zirconium titanium nickel arsenide Zr2TiNi4As4 [Pm] | DFT (r2SCAN) (remark: metallic, and in good metals electrons carry most of the heat) | B/G 2.14 | longitudinal sound velocity 5.65 km s⁻¹ | vt 3.03 km s⁻¹ | Debye-averaged speed of sound 3.38 km s⁻¹ | ΘD 403 K | minimum phonon thermal conductivity 1.0 W/m-K
lanthanum gold selenide La4AuSe3 [P2/c] | r2SCAN+rVV10 | La 5d orbital occupancy per atom 2.2 | centre of gravity of the occupied La 5d states with respect to the Fermi energy -2.75 eV | La 4f orbital occupancy per atom 0.2 | centre of gravity of the occupied La 4f states with respect to the Fermi energy -2.65 eV | Au 5d orbital occupancy per atom 9.5 | centre of gravity of the occupied Au 5d states with respect to the Fermi energy -5.17 eV
calcium magnesium platinum phosphide Ca2MgPt7P3 [I-4m2] | DFT (r2SCAN) | Ca 3d PDOS at EF (states/eV/Ca atom) 0.14 | Pt 5d PDOS at EF (states/eV/Pt atom) 0.24 | P 3p PDOS at EF (states/eV/P atom) 0.30
intermetallic Ta3Mo [P4/nmm] | DFT (r2SCAN) | volume 17.3 Å3/atom
AlSiCN [R3m], temperature: 300, grain: 20 | hybrid DFT (HSE06) | highest principal lattice thermal conductivity at room temperature from the Peierls–Boltzmann equation with the HSE06 hybrid functional 282.59 W/m-K | HSE06-BTE average κ_lat at room temperature with no isotope scattering 274.15 W/m-K | 4ph share of the total scattering rate of heat-carrying phonons at room temperature (HSE06 phonon BTE) 1.5 % | Λ50 at room temperature (phonon BTE, HSE06) 240.9 nm | lattice thermal conductivity κa at room temperature (Boltzmann transport, HSE06 hybrid functional) 282.59 W/m-K | κph,b (300 K, HSE06 BTE) 282.59 W/m-K
barium magnesium sulfide BaMgS2 [Pmmn] | DFT (r2SCAN) | volume 25.5 Å3/atom
CrNi7 [Fm-3m] | DFT (r2SCAN) | log-log slope of magnetic moment versus volume 1.26 | bulk modulus of elasticity 202 GPa
PbSb2O6-type CaSb2O6, temperature: 300, mass of: Sb, mass: 209.0 | Boltzmann equation in r2SCAN, with Sb's mass set to 209 | orientation-averaged phonon thermal conductivity at room temperature from the Boltzmann transport equation using r²SCAN and a modified mass for one element 11.53 W/m-K | r2SCAN Boltzmann-transport lattice thermal conductivity κl along the best-conducting direction at room temperature after mass substitution on one element 14.41 W/m-K | minimum over directions of the lattice thermal conductivity κl at room temperature from r2SCAN Boltzmann transport with mass substitution on one element 5.77 W/m-K | lattice thermal conductivity anisotropy κ_max/κ_min at room temperature with one element's mass changed (BTE, r2SCAN) 2.50 | isotopically pure average lattice thermal conductivity at room temperature (r2SCAN, BTE, one element's mass changed) 11.68 W/m-K | average frequency-normalised phonon broadening at room temperature from Boltzmann transport in r2SCAN with a modified mass for one element 0.90 %
intermetallic LaRh2Al9 [I4_1/amd] | DFT (r2SCAN) | La 5d orbital occupancy per atom 2.4 | centre of gravity of the occupied La 5d states with respect to the Fermi energy -2.66 eV | La 4f orbital occupancy per atom 0.2 | centre of gravity of the occupied La 4f states with respect to the Fermi energy -1.50 eV | Rh 4d orbital occupancy per atom 8.5 | centre of gravity of the occupied Rh 4d states with respect to the Fermi energy -3.52 eV
interface between Sb and amorphous Al2O3 | r2SCAN with HSE06 band edges (remark: a learned potential made the glass; doubtful) | p-type barrier height 3.96 eV
C2H6BF4N5 [P-1] | hybrid DFT (HSE06) | calculated minimum vertical gap between the valence and conduction bands 5.80 eV | calculated band gap in the presence of spin-orbit coupling 5.70 eV
bismuth nickel oxide BiNiO3 [R3m] | DFT (r2SCAN) | DOS within ~0.2 eV of EF 0.126 states/eV per atom | near-EF spin polarization 98.85 % | largest on-site spin moment 1.031 Bohr magnetons [experiment: BiNiO3 (P-1): ordered moment 1.76 μB (for Ni, 5 K, neutron powder diffraction)]
ScPt5B [P4/mmm] | DFT (r2SCAN) | B NQCC (absolute value) 0.240 MHz | max. NQR freq. (B) 0.120 MHz
interface between amorphous Al0.5Hf0.5O1.27N0.32 and GaN | dielectric-dependent PBE0 (remark: a learned potential made the glass) | calculated gate dielectric bandgap 5.51 eV
amorphous hafnium yttrium oxynitride (Hf0.8Y0.2O0.815N0.723) | r2SCAN+rVV10 (remark: a learned potential made the glass) | density (d) 8.970 g/cm3 | Young modulus 149.770 GPa | ⟨CN_cation⟩ 5.857 | average bond length d_avg 2.177 Å | formation energy E_f -2.771 eV atom⁻¹
chromium nitride Cr3N [P6_322] | DFT (r2SCAN) | ΔHf -0.05 eV atom⁻¹
strontium gallium nitride Sr3GaN3 [P6_3/m], Vac_N | hybrid DFT (HSE06) (remark: further charges may be stable) | transition level ε(+2/+1) measured from the VBM 0.47 eV | transition level ε(+2/+1) measured down from the CBM 0.95 eV | transition level ε(+1/0) measured from the VBM 1.41 eV | transition level ε(+1/0) measured down from the CBM 0.02 eV
intermetallic Ta4RhCo [P4/mcc], Cu_Co, 1 in 4 | r2SCAN+rVV10 | energy of substitution 0.90 eV
lanthanum aluminum germanide La3Al9Ge2 [Immm] | DFT (r2SCAN) | R at λ = 450 nm 65 % | R at λ = 550 nm 64 % | R at λ = 633 nm 66 % | R at λ = 650 nm 66 %
tin germanide SnGe5 [Imm2], +4.5% biaxial strain in the (010) plane, other dimensions held | DFT-PBEsol | lowest optical phonon frequency at Γ (imaginary shown as negative) 63.08 1/cm
indium tin oxide In2SnO5 [Cmcm], Sn_In | hybrid DFT (HSE06) | transition level ε(+1/0) measured from the VBM 2.89 eV | transition level ε(+1/0) measured down from the CBM 0.03 eV
Cs3Rb2InBr6 [C2/m] | r2SCAN+rVV10 | elastic tensor component C44 16.3 GPa | elastic tensor component C55 4.7 GPa | elastic tensor component C66 3.3 GPa | elastic tensor component C15 6.0 GPa | elastic tensor component C25 -3.3 GPa | elastic tensor component C35 -3.0 GPa
lithium scandium bismuth oxide LiSc2BiO6 [R3] | DFT (r2SCAN) | volume 12.1 Å3/atom
B2 Ca1 In2 O7 [R32], at 2 GPa | DFT (r2SCAN) | volume 15.5 Å3/atom
cesium cobalt indium chloride CsCo2InCl8 [R-3] | r2SCAN+U+rVV10 | highest spin moment in any atom-centred sphere 2.56 Bohr magnetons
V3Mn2Al3 [Immm] | DFT (r2SCAN) | shear modulus 83.3 GPa | Young modulus 199 GPa | Poisson's ratio σ 0.20 | theoretical density 5.09 g/cm3 | bulk modulus of elasticity 109 GPa | elastic anisotropy index Aᵁ 1.3
intermetallic AgGa6Al12 [R-3] | DFT (r2SCAN) | average net Bader charge per Ag atom -1.43 e | average net Bader charge per Ga atom -0.69 e | average net Bader charge per Al atom 0.47 e
MnThTe3 [Cmcm] | r2SCAN+rVV10 | ΔHf -1.10 eV atom⁻¹
intermetallic MnPd3Pt4 [C2/m] | DFT (r2SCAN) | principal EFG component Vzz at the Mn site 2.95 ×10²¹ V/m² | (Vxx − Vyy)/Vzz at the Mn site 0.97 | Mn NQCC (absolute value) 23.5 MHz | max. NQR freq. (Mn) 6.25 MHz
O7 S1 Si4 [R3] | DFT (r2SCAN) | calculated lowest direct bandgap 3.525 eV
intermetallic V2MoCo [P4/mmm] | DFT (r2SCAN) | ε″ (interband, 0.5 eV) 61 | ε″ (interband, 0.75 eV) 42 | ε″ (interband, 1 eV) 59 | ε″ (interband, 1.25 eV) 58 | ε″ (interband, 1.5 eV) 45 | ε″ (interband, 2 eV) 39
SrPdF4 [Fddd] | DFT (r2SCAN) | energy above the ground-state hull 74 meV/atom | cohesive energy of the solid 4.33 eV atom⁻¹ | theoretical density 4.94 g/cm3 [experiment: SrPdF4 (KBrF4 type, I4/mcm): density 4.97 g/cm³ (pycnometry)]